Experiment gives unstrained SnS2 (P-3m1) a highest zone-centre phonon of 339 cm⁻¹ (single crystal, room-temperature far-infrared reflectivity). When 2H-stannic sulfide (P-3m1) (biaxial ε∥ = -0.5%, (0001) plane) is calculated with PET-OMat-S+D3(BJ) (machine-learned potential) (remark: without LO-TO splitting), the highest zone-center phonon is 340 cm⁻¹.